tetragonal Sc$_{4}$Ir$_{3}$Ag in P4/mmm | DFT-r2SCAN | V$_{zz}$ at the Ag nucleus 3.41 ×10²¹ V/m² | EFG asymmetry parameter η at the Ag site 0.00
tetragonal MoRh$_{2}$Al in P4/mmm | DFT-PBEsol | θ$_{D}$ from the mean sound velocity 523.9 K
tetragonal CaCo$_{2}$Zn$_{2}$ in I4/mmm, (213) face | DFT-r2SCAN | surface energy σ 0.98 J/m2
monoclinic Zr$_{2}$VTe$_{6}$ in C2/m, atomically thin sheet, 2-layer stack | r²SCAN+D3(BJ) | cleavage energy 0.42 J/m2
Heusler Co$_{2}$FeGe | rVV10 | net spin moment 1.40 μB/atom; vs measured: saturation moment per atom = 1.425 μB (full-Heusler)
Sr2CaAmO6 in P21/c | DFT-r2SCAN | mean atoms-in-molecules (AIM) basin volume for Sr 17.0 Å³ | mean atoms-in-molecules (AIM) basin volume for Ca 11.4 Å³ | mean atoms-in-molecules (AIM) basin volume for Am 13.4 Å³ | mean atoms-in-molecules (AIM) basin volume for O 15.1 Å³
monoclinic SrAg$_{2}$GeSe$_{2}$S$_{2}$ in C2 | DFT-r2SCAN | effective mass of holes in the c direction 0.32 m_e | m*$_{h}$,b 0.35 m_e | hole effective mass perpendicular to the bc plane 0.81 m_e
As1 Ca4 N1 Se1 in I4mm, #107, n-type carriers | HSE06+SOC | maximum PF/τ at 600 K with a Seebeck coefficient of at least 100 μV/K in magnitude 8.3 ×10¹⁰ W/(m K² s) | maximum PF/τ at 900 K with a Seebeck coefficient of at least 100 μV/K in magnitude 18 ×10¹⁰ W/(m K² s)